Computed values

Within r²SCAN, CrSI [P42/mmc] is found to have an average volume per atom of 24.6 Å^3/atom.
half-Heusler ScAuSn [F-43m, #216] was studied in GGA-PBEsol, where its average volume per atom equals 22.0 Å^3/atom. In experiments on it, the volume is 22.04 Å³/atom (diffraction).
Rb2NaIrF6 [Fm-3m] was studied in r²SCAN, where its average volume per atom equals 15.4 Å^3/atom.
fluorite-type niobium dihydride was studied in MACE-MPA-0 (machine-learned potential), where its average volume per atom equals 7.9 Å^3/atom. In the lab, it shows a volume of 7.92 Å³/atom (diffraction).
Within GGA-PBE, BaSbBr [Pnma, #62] is found to have an average volume per atom of 37.3 Å^3/atom.
Within r²SCAN, zinc-blende indium monophosphide [F-43m, #216] is found to have an average volume per atom of 25.7 Å^3/atom. When InP (F-43m) is measured, the volume is 25.27 Å³/atom (diffraction).
Within r2SCAN+U, WO3 [Cm] is found to have an average volume per atom of 13.9 Å^3/atom. Experiment gives WO3 (P21/c) a volume of 13.24 Å³/atom (diffraction).
dinickel phosphide [Fm-3m, #225] was studied in r²SCAN, where its average volume per atom equals 11.7 Å^3/atom. When Ni2P (P-62m) is measured, the volume is 11.17 Å³/atom (diffraction).
Within r2SCAN+rVV10, In3AsSe3 [P63mc, #186] is found to have an average volume per atom of 28.9 Å^3/atom.
Within DFT-LDA, sodium indate [R-3m, #166] ((0001) biaxial strain, ε = +3.6%) is found to have an average volume per atom of 12.6 Å^3/atom.
barium lead oxide [R3m, #160] was studied in r²SCAN, where its average volume per atom equals 15.9 Å^3/atom. As measured, BaPbO3 (C2/m) has a volume of 15.47 Å³/atom (diffraction).
Within DFT-LDA, MgAg2In [Fm-3m, #225] is found to have an average volume per atom of 17.5 Å^3/atom.
Within r²SCAN, HfTi2N2 [Immm] is found to have an average volume per atom of 12.3 Å^3/atom.
Within r²SCAN, WRuP [Pnma, #62] is found to have an average volume per atom of 13.4 Å^3/atom.
Within GGA-PBEsol, zinc-blende boron nitride ((111) biaxial strain, ε = -1%) is found to have an average volume per atom of 5.8 Å^3/atom. As measured, unstrained BN (F-43m) has a volume of 5.91 Å³/atom (diffraction).
Within GGA-PBE, D022 tantalum trialuminide (6 GPa) is found to have an average volume per atom of 15.3 Å^3/atom. Experiment gives TaAl3 (I4/mmm) at ambient pressure a volume of 15.75 Å³/atom (293 K, diffraction).
ordered Ga0.5Al0.5N [P4/mmm, #123] (-1% [001] uniaxial strain) was studied in DFT-LDA, where its average volume per atom equals 8.8 Å^3/atom.
Within r2SCAN+rVV10, Sn2(PO4)(OH) [P1, #1] is found to have an average volume per atom of 15.1 Å^3/atom.
rock-salt ScSb [Fm-3m] (at 1.5 GPa) was studied in GGA-PBEsol, where its average volume per atom equals 24.0 Å^3/atom. As measured, ScSb (Fm-3m) at ambient pressure has a volume of 25.05 Å³/atom (diffraction).
Within PET-MAD-S 1.6 (machine-learned potential), face-centered cubic aluminium (-1% [110] uniaxial strain) is found to have an average volume per atom of 15.9 Å^3/atom. Measurements on unstrained Al (Fm-3m) find a volume of 16.60 Å³/atom (diffraction).
caesium tin chloride [Pna21, #33] was studied in r²SCAN, where its average volume per atom equals 35.1 Å^3/atom. Measurements on CsSnCl3 (Pm-3m) find a volume of 33.35 Å³/atom (diffraction).
Within r²SCAN, LaAlH6 [R-3m] is found to have an average volume per atom of 9.7 Å^3/atom.
iridium(IV) oxide [P42/mnm, #136] was studied in r²SCAN, where its average volume per atom equals 10.6 Å^3/atom. As measured, it has a volume of 10.68 Å³/atom (diffraction).
CaRu2Si2 [I4/mmm] was studied in r2SCAN+rVV10, where its average volume per atom equals 16.7 Å^3/atom.